DFT results

[r2SCAN+rVV10] PtSeS (space group C2/m), at 300 K: lattice contribution to the thermal conductivity parallel to a = 4.1 W/mK, lattice thermal conductivity κ_l in the b direction = 94 W/mK, lattice thermal conductivity κ_l in the c direction = 78 W/mK
[r²SCAN] MgFeB4 (space group Cmmm): slope of ln(magnetic moment) vs. ln(volume) = 1.98, inverse volume compressibility = 204 GPa
[r²SCAN] HfZn2Sn (space group P4/mmm): D(E_F) with spin-orbit interaction = 0.30 per eV per atom
[r²SCAN] CsNaTiO3 (space group Cmcm): E_hull = 0.0 meV per atom, cohesion energy = 5.14 eV/atom, density = 4.41 g/cm3
[r²SCAN] KCu2NbS4 (space group Ama2): principal EFG component V_zz at the K site = -0.59 ×10²¹ V/m², potassium electric field gradient (EFG) asymmetry parameter = 0.11, magnitude of the K quadrupole coupling constant = 0.856 MHz, highest-frequency K NQR line = 0.429 MHz, principal EFG component V_zz at the Nb site = -4.43 ×10²¹ V/m², niobium electric field gradient (EFG) asymmetry parameter = 0.13
[r2SCAN+U] A-site-ordered perovskite YCu3Mn4O12: n(O 2p) per atom summed over filled states = 5.0, E_F-referenced center of mass of the occupied O 2p partial DOS = -4.33 eV
[r2SCAN+SOC] AgIn3Se5 (space group P1), p-type carriers (remark: The undoped crystal's own electrons and holes change the coefficient by 10 μV/K or more up to 10¹⁸ per cm³ at 900 K, and the second set's often at heavier doping and lower temperature too. Those values hang on the gap, and on giving electrons and holes the same relaxation time. r2SCAN usually makes a gap too narrow. HSE06 gives these bands a gap of 1.28 eV): thermoelectric power at 300 K and a carrier density of 1e+18 cm⁻³ = 468 μV K⁻¹, thermoelectric power at 300 K and a carrier density of 1e+19 cm⁻³ = 280 μV K⁻¹, thermoelectric power at 300 K and a carrier density of 1e+20 cm⁻³ = 143 μV K⁻¹, thermoelectric power at 300 K and a carrier density of 1e+21 cm⁻³ = 59 μV K⁻¹
[HSE06+D3] CS2 (space group Cmce), at 1 GPa (remark: doubtful: two programs disagree under rev-vdW-DF2): lattice parameter a = 6.200 Å; vs measured: CS2 (Cmce): a = 6.344, b = 5.524, c = 8.997 Å (single crystal, 143 K, single-crystal X-ray diffraction, on the paper's own axes)
[r2SCAN+U] Ag2FeSbO6 (space group P21/c): avg. spin mag. moment per Ag (own + induced) = 1 Bohr magnetons, avg. spin mag. moment per Fe (own + induced) = 5 Bohr magnetons
[r²SCAN] Pd6Ga2As (space group P-62m): G-modulus = 38.4 GPa, E-modulus = 107 GPa, Poisson's ratio = 0.39, density = 10.5 g/cm3, inverse volume compressibility = 159 GPa, universal elastic anisotropy (A_U) = 2.7
[r2SCAN+rVV10] TlHgUCl6 (space group P-31c): average Bader volume of Tl = 35.3 Å^3, average Bader volume of Hg = 40.2 Å^3, average Bader volume of U = 17.5 Å^3, average Bader volume of Cl = 33.3 Å^3
[r2SCAN+U+rVV10] Cs3FeCl5 (space group I4/mcm): E_hull = 13 meV per atom, density = 3.48 g/cm3